1. ordered In₀.₅Ga₀.₅S in P2₁/m, #11, +1.6% biaxial strain in the (010) plane: HSE06 hybrid DFT a 7.040 Å, cell length b 3.716 Å, c 9.741 Å, calculated density 3.439 g cm⁻³, mean nearest-neighbor separation 2.377 Å, shortest center-to-vertex distance in the Ga coordination polyhedron 2.195 Å
2. Nb₆PtAl in Pm3̄, #200: r2SCAN meta-GGA a 5.176 Å, calculated density 9.333 g cm⁻³, mean nearest-neighbor separation 2.647 Å
3. C7H9N in Fdd2, at 2 GPa: HSE06+D3 a 12.94 Å, cell length b 14.04 Å, c 6.002 Å, calculated density 1.305 g cm⁻³, mean nearest-neighbor separation 1.129 Å, shortest center-to-vertex distance in the H coordination polyhedron 1.080 Å [experiment: C7H9N (Fdd2): a = 13.782, b = 14.805, c = 6.317 Å (120 K, diffraction, on the paper's own axes)]
4. double perovskite Ba₂ZnWO₆: HSEsol a 8.043 Å [experiment: a = 8.118 Å (diffraction)]
5. NbPt₃ in P2₁/m, #11: OFR2 a 4.880 Å, cell length b 5.548 Å, c 9.304 Å, lattice angle β 100.68 degrees [experiment: b = 5.537 Å (on the paper's own axes)]
6. CF₄ in C2/c, #15, at 8 GPa: HSE06+D3 a 7.748 Å, cell length b 3.786 Å, c 7.368 Å, calculated density 3.070 g cm⁻³, mean nearest-neighbor separation 1.319 Å
7. half-Heusler TiPtGe in F-43m: r2SCAN meta-GGA a 5.950 Å [experiment: a = 5.935 Å (powder, diffraction)]
8. LiO₂ in Pa3̄, #205, at 10 GPa: r2SCAN meta-GGA a 4.571 Å, calculated density 2.708 g cm⁻³, mean nearest-neighbor separation 1.549 Å, shortest center-to-vertex distance in the O coordination polyhedron 1.334 Å, first-shell O bond distance (max.) 1.334 Å, volume strain ε_V -12.03 %
9. FeIr4ZnGa2 in P4/mmm: r2SCAN meta-GGA a 4.260 Å, c 6.005 Å
10. double perovskite Ba2MgWO6 in Fm-3m: revPBE+D3 a 8.121 Å [experiment: a = 8.112 Å (single crystal, 300 K, single-crystal X-ray diffraction)]
11. Ti₂TaNbCo₄Al₄ in Cm, #8: r2SCAN meta-GGA a 5.857 Å, cell length b 8.507 Å, c 6.794 Å, calculated density 7.165 g cm⁻³, mean nearest-neighbor separation 2.481 Å, angle β between the conventional lattice vectors a and c 102.4 degrees
12. Ti₃Pt in Pm3̄n, #223, at 3 GPa: r2SCAN meta-GGA a 4.994 Å, calculated density 9.033 g cm⁻³, mean nearest-neighbor separation 2.571 Å, shortest center-to-vertex distance in the Ti coordination polyhedron 2.497 Å, first-shell Ti bond distance (max.) 3.058 Å, volume strain ε_V -1.695 % [experiment: Ti3Pt (A15, Pm-3n) at ambient pressure: a = 5.032 Å]
13. FePd₆In in P4/mmm, #123: DFT (PBEsol) a 3.906 Å, c 7.762 Å
14. V₃CoNi₂Si₃ in P3m1, #156, As on the Si site (site 2 of 3), 1 in 12: r2SCAN meta-GGA (remark: doubtful) a 3.786 Å, c 9.878 Å, average nearest-neighbor distance at the 10-coordinate dopant site 2.607 Å, volume change per atom 1.817 %
15. FrAuCu₂S₂ in C2/m, #12: DFT (PBEsol) a 9.830 Å, cell length b 5.286 Å, c 6.450 Å, calculated density 6.056 g cm⁻³, mean nearest-neighbor separation 2.419 Å, angle β between the conventional lattice vectors a and c 90.31 degrees
16. TaMo₃Ru₁₀Co₂ in I4/mmm, #139, at 7.5 GPa: r2SCAN meta-GGA a 5.354 Å, c 15.00 Å, calculated density 12.34 g cm⁻³, mean nearest-neighbor separation 2.624 Å, shortest center-to-vertex distance in the Ru coordination polyhedron 2.604 Å, first-shell Ru bond distance (max.) 2.731 Å